B4AsN3 [P-43m, no. 215] / PBEsol / lattice thermal conductivity (κ_xx + κ_yy + κ_zz)/3 at 300 K: 54.00 W m⁻¹ K⁻¹ / mean κ_lat of the monoisotopic crystal at T = 300 K: 56.50 W m⁻¹ K⁻¹
Zn2SrAs2 [P-3m1, no. 164] / PET-OMAD-S (machine-learned potential) / lattice thermal conductivity (κ_xx + κ_yy + κ_zz)/3 at 300 K: 4.502 W m⁻¹ K⁻¹ / 300 K lattice thermal conductivity (LTC) transverse to the c axis: 5.003 W m⁻¹ K⁻¹ / lattice thermal conductivity in the c direction at 300 K: 3.501 W m⁻¹ K⁻¹ / mean κ_lat of the monoisotopic crystal at T = 300 K: 4.538 W m⁻¹ K⁻¹
ZB gallium arsenide, at 2 GPa / PBEsol / lattice thermal conductivity (κ_xx + κ_yy + κ_zz)/3 at 300 K: 41.34 W m⁻¹ K⁻¹ / mean κ_lat of the monoisotopic crystal at T = 300 K: 42.32 W m⁻¹ K⁻¹ [measured: GaAs (F-43m) at ambient pressure: thermal conductivity = 0.46 W/(cm K) (high resistivity)]
wurtzite aluminum nitride [P6_3mc, no. 186], biaxial ε_∥ = +2.4%, (0001) plane / PET-OMAD-S (machine-learned potential) / lattice thermal conductivity (κ_xx + κ_yy + κ_zz)/3 at 300 K: 214.4 W m⁻¹ K⁻¹ / 300 K lattice thermal conductivity (LTC) transverse to the c axis: 216.2 W m⁻¹ K⁻¹ / lattice thermal conductivity in the c direction at 300 K: 210.8 W m⁻¹ K⁻¹ / mean κ_lat of the monoisotopic crystal at T = 300 K: 214.6 W m⁻¹ K⁻¹ [measured: unstrained AlN (P63mc): thermal conductivity = 250 W/(m K) (ceramic), thermal conductivity = 170 W/(m K) (packaging ceramic), thermal conductivity = 180 W/(m K) (substrate ceramic)]
ScAlN2 [P-4m2] / PET-OMat-S (machine-learned potential) / lattice thermal conductivity (κ_xx + κ_yy + κ_zz)/3 at 300 K: 88.50 W m⁻¹ K⁻¹ / 300 K lattice thermal conductivity (LTC) transverse to the c axis: 99.79 W m⁻¹ K⁻¹ / lattice thermal conductivity in the c direction at 300 K: 65.91 W m⁻¹ K⁻¹ / mean κ_lat of the monoisotopic crystal at T = 300 K: 88.57 W m⁻¹ K⁻¹
half-Heusler titanium cobalt antimonide / PET-OMat-S+D3(BJ) (machine-learned potential) / lattice thermal conductivity (κ_xx + κ_yy + κ_zz)/3 at 300 K: 26.60 W m⁻¹ K⁻¹ / mean κ_lat of the monoisotopic crystal at T = 300 K: 27.30 W m⁻¹ K⁻¹ [measured: thermal conductivity = 19 W/(m K) (polycrystal, 295 K)]
sphalerite zinc selenide / PBEsol / lattice thermal conductivity (κ_xx + κ_yy + κ_zz)/3 at 300 K: 20.24 W m⁻¹ K⁻¹ / mean κ_lat of the monoisotopic crystal at T = 300 K: 21.32 W m⁻¹ K⁻¹ [measured: thermal conductivity = 19 W/(m K) (300 K)]
Al4NAs3 [I-42m] / PET-OMAD-S (machine-learned potential) / lattice thermal conductivity (κ_xx + κ_yy + κ_zz)/3 at 300 K: 27.66 W m⁻¹ K⁻¹ / 300 K lattice thermal conductivity (LTC) transverse to the c axis: 28.87 W m⁻¹ K⁻¹ / lattice thermal conductivity in the c direction at 300 K: 25.24 W m⁻¹ K⁻¹ / mean κ_lat of the monoisotopic crystal at T = 300 K: 27.66 W m⁻¹ K⁻¹